crystal  symmetry  case  functional  remark  result  measured
La2Ir3Al5  Ibam  -  r2SCAN  -  energy above the ground-state hull 32 meV atom⁻¹; E_coh 5.60 eV/atom; Fermi-level density of states 0.50 per eV per atom; bare electronic specific heat coefficient γ 11.7 mJ/(mol K²); density ρ 8.60 g cm⁻³; formation energy with SOC -0.874 eV/atom  -
Sc3Ir7P4  C2/m  -  r2SCAN  -  energy above the ground-state hull 0.0 meV atom⁻¹; E_coh 6.41 eV/atom; Fermi-level density of states 0.33 per eV per atom; bare electronic specific heat coefficient γ 11.1 mJ/(mol K²); density ρ 12.81 g cm⁻³; formation energy with SOC -0.995 eV/atom  -
Sc4GeTe3  Cmmm  -  r2SCAN, harmonic, at constant volume  -  constant-volume heat capacity at 298 K (r2SCAN, harmonic approximation) 190.4 J/(mol K)  -
Y4Zn3In  R-3m  -  r2SCAN  -  energy above the ground-state hull 17 meV atom⁻¹; E_coh 3.36 eV/atom; Fermi-level density of states 0.87 per eV per atom; bare electronic specific heat coefficient γ 16.40 mJ/(mol K²); density ρ 5.84 g cm⁻³  -
Ba4HfS6  R-3c  -  r2SCAN+rVV10  -  50 K vibrational entropy 53 J/(mol K); 100 K vibrational entropy 147 J/(mol K); 200 K vibrational entropy 296 J/(mol K); 298 K vibrational entropy 396 J/(mol K); 600 K vibrational entropy 582 J/(mol K); 1000 K vibrational entropy 722 J/(mol K)  -
Ba4RhPd  P21/c  -  r2SCAN  -  energy above the ground-state hull 22 meV atom⁻¹; E_coh 3.27 eV/atom; Fermi-level density of states 0.74 per eV per atom; bare electronic specific heat coefficient γ 10.50 mJ/(mol K²); density ρ 4.89 g cm⁻³  -
WFe4Pt  F-43m  -  r2SCAN  -  energy above the ground-state hull 148 meV atom⁻¹; E_coh 5.39 eV/atom; Fermi-level density of states 0.70 per eV per atom; bare electronic specific heat coefficient γ 9.84 mJ/(mol K²); density ρ 13.16 g cm⁻³; formation energy with SOC 0.009 eV/atom  -
P2S7  P-1  -  r2SCAN+rVV10  -  50 K vibrational entropy 32.4 J/(mol K); 100 K vibrational entropy 83.7 J/(mol K); 200 K vibrational entropy 173.7 J/(mol K); 298 K vibrational entropy 243.0 J/(mol K); 600 K vibrational entropy 384.3 J/(mol K); 1000 K vibrational entropy 495.0 J/(mol K)  -
RhCoP  P4/nmm  (100) surface, 8.8 Å film  PBEsol+DMFT  -  Sommerfeld coefficient γ 9.798 mJ/(mol K²)  -
Eu2OI2  Ibam  -  r2SCAN+rVV10  -  energy above the ground-state hull 1 meV atom⁻¹; E_coh 4.49 eV/atom; Fermi-level density of states 0.13 per eV per atom; bare electronic specific heat coefficient γ 1.50 mJ/(mol K²); density ρ 6.42 g cm⁻³; formation energy with SOC -2.368 eV/atom  -
Sr3TaAs4  Pnma  -  r2SCAN+rVV10  -  energy above the ground-state hull 67 meV atom⁻¹; E_coh 4.37 eV/atom; Fermi-level density of states 0.10 per eV per atom; bare electronic specific heat coefficient γ 1.92 mJ/(mol K²); density ρ 5.52 g cm⁻³; formation energy with SOC -1.072 eV/atom  -
BaNi12B6  R-3m  -  r2SCAN  -  molar heat capacity at constant volume at 50 K 55 J/(mol K); molar heat capacity at constant volume at 100 K 180 J/(mol K); molar heat capacity at constant volume at 200 K 325 J/(mol K); molar heat capacity at constant volume at 298 K 390 J/(mol K); molar heat capacity at constant volume at 600 K 448 J/(mol K); molar heat capacity at constant volume at 1000 K 466 J/(mol K)  -
BaYSe2F  P4/mmm  -  r2SCAN+rVV10  -  50 K vibrational entropy 39.0 J/(mol K); 100 K vibrational entropy 91.0 J/(mol K); 200 K vibrational entropy 162.0 J/(mol K); 298 K vibrational entropy 208.0 J/(mol K); 600 K vibrational entropy 292.5 J/(mol K); 1000 K vibrational entropy 355.5 J/(mol K)  -
4H-niobium diselenide (NbSe2)  -  -  r2SCAN+rVV10  -  energy above the ground-state hull 0.0 meV atom⁻¹; E_coh 5.07 eV/atom; Fermi-level density of states 0.34 per eV per atom; bare electronic specific heat coefficient γ 2.43 mJ/(mol K²); density ρ 6.20 g cm⁻³  density 6.28 g/cm³ (layered hexagonal); NbSe2 (P63/mmc): Sommerfeld coefficient 19.08 mJ/(mol K²) (from 0.6 to 10 K, by relaxation calorimetry, on a single crystal)
CoIF2  C2/m  -  r2SCAN+U+rVV10  -  energy above the ground-state hull 161 meV atom⁻¹; Fermi-level density of states 0.14 per eV per atom; bare electronic specific heat coefficient γ 1.32 mJ/(mol K²); density ρ 5.20 g cm⁻³; formation energy with SOC -1.596 eV/atom  -
WC-type molybdenum monocarbide (MoC)  -  +1% biaxial strain in the (10-10) plane  PBEsol+DMFT  -  Sommerfeld coefficient γ 1.042 mJ/(mol K²)  unstrained MoC (phase not stated): Sommerfeld coefficient 4.4 mJ/(mol K²) (nearly stoichiometric, composition closest to 1:1)
SrCaMgZn  P4mm  -  r2SCAN  -  energy above the ground-state hull 44 meV atom⁻¹; E_coh 1.89 eV/atom; Fermi-level density of states 0.76 per eV per atom; bare electronic specific heat coefficient γ 7.16 mJ/(mol K²); density ρ 2.99 g cm⁻³  -
V2FeRu3  P4/mmm  -  r2SCAN  -  energy above the ground-state hull 3 meV atom⁻¹; E_coh 5.74 eV/atom; Fermi-level density of states 0.77 per eV per atom; bare electronic specific heat coefficient γ 10.92 mJ/(mol K²); density ρ 9.57 g cm⁻³  -
ScCu9Ga2  R-3m  -  r2SCAN  -  energy above the ground-state hull 108 meV atom⁻¹; E_coh 3.80 eV/atom; Fermi-level density of states 0.46 per eV per atom; bare electronic specific heat coefficient γ 13.0 mJ/(mol K²); density ρ 7.88 g cm⁻³  -
La4CoBi2  I4/mmm  (100)-oriented surface, 5.0 Å film  PBEsol+DMFT  -  Sommerfeld coefficient γ 11.018 mJ/(mol K²)  -
YGa2  P6/mmm  -  r2SCAN  -  50 K vibrational entropy 13.2 J/(mol K); 100 K vibrational entropy 40.8 J/(mol K); 200 K vibrational entropy 82.5 J/(mol K); 298 K vibrational entropy 110.4 J/(mol K); 600 K vibrational entropy 161.1 J/(mol K); 1000 K vibrational entropy 199.2 J/(mol K)  -
ScZrTe4  P2/m  -  r2SCAN+rVV10  -  energy above the ground-state hull 62 meV atom⁻¹; E_coh 4.45 eV/atom; Fermi-level density of states 0.36 per eV per atom; bare electronic specific heat coefficient γ 5.04 mJ/(mol K²); density ρ 5.86 g cm⁻³; formation energy with SOC -1.085 eV/atom  -
Nb5Mo  Cmmm  -  PBEsol+DMFT  -  Sommerfeld coefficient γ 17.604 mJ/(mol K²)  -
PdGe3Te4  Imm2  -  r2SCAN+rVV10  -  energy above the ground-state hull 92 meV atom⁻¹; E_coh 3.41 eV/atom; Fermi-level density of states 0.27 per eV per atom; bare electronic specific heat coefficient γ 5.20 mJ/(mol K²); density ρ 7.09 g cm⁻³; formation energy with SOC -0.073 eV/atom  -
non-crystalline 60HfO2·23MgO·12TiO2·5SiO2  -  -  r2SCAN+rVV10  a learned potential made the glass  vibrational entropy (300 K) 2.26 k_B per atom; ZPVE 71.4 meV atom⁻¹  -
Pr8B7Cl7  P-1  -  r2SCAN  -  energy above the ground-state hull 0.0 meV atom⁻¹; Fermi-level density of states 0.24 per eV per atom; bare electronic specific heat coefficient γ 12.3 mJ/(mol K²); density ρ 5.26 g cm⁻³  -
InNiSb  F-43m  -  r2SCAN  -  min. optical phonon freq. at Γ (imag. as negative) 140.2 cm⁻¹; α_V/3 (300 K) 14.61 ppm/K; Grüneisen parameter at 300 K 2.075; isobaric heat capacity C_p at T = 300 K 75.09 J/(mol K); standard entropy at 298.15 K 118.35 J/(mol K)  -
ErTi2Ga4  I4/mmm  -  PBEsol+DMFT  -  Sommerfeld coefficient γ 16.534 mJ/(mol K²)  -
CaIrGaSn  Cmc21  -  r2SCAN  -  energy above the ground-state hull 13 meV atom⁻¹; E_coh 4.48 eV/atom; Fermi-level density of states 0.41 per eV per atom; bare electronic specific heat coefficient γ 3.88 mJ/(mol K²); density ρ 8.46 g cm⁻³; formation energy with SOC -0.639 eV/atom  -
HoPdTl  P-62m  -  r2SCAN  4f levels left out  energy above the ground-state hull 0.0 meV atom⁻¹; Fermi-level density of states 0.75 per eV per atom; bare electronic specific heat coefficient γ 5.28 mJ/(mol K²); density ρ 12.12 g cm⁻³; formation energy with SOC -0.755 eV/atom  -
Ni4Ag2Si7  C2/m  -  r2SCAN  -  energy above the ground-state hull 36 meV atom⁻¹; E_coh 4.67 eV/atom; Fermi-level density of states 0.15 per eV per atom; bare electronic specific heat coefficient γ 4.4 mJ/(mol K²); density ρ 5.97 g cm⁻³  -
Ti2PtAl3  P63/mmc  -  PBEsol+DMFT  -  Sommerfeld coefficient γ 22.416 mJ/(mol K²)  -